Computed values

α-B6O
functional: r2SCAN
constant-volume heat capacity at 50 K: 0.7 J/(mol K)
constant-volume heat capacity at 100 K: 6.3 J/(mol K)
constant-volume heat capacity at 200 K: 35.7 J/(mol K)
constant-volume heat capacity at 298 K: 70.7 J/(mol K)
constant-volume heat capacity at 600 K: 133.0 J/(mol K)
constant-volume heat capacity at 1000 K: 157.5 J/(mol K)
experimental value: B0.857143O0.142857 (alloy, R-3m): heat capacity = 10.24 J/(mol K) (298.15 K, calorimetric data of Tsagareishvili et al.)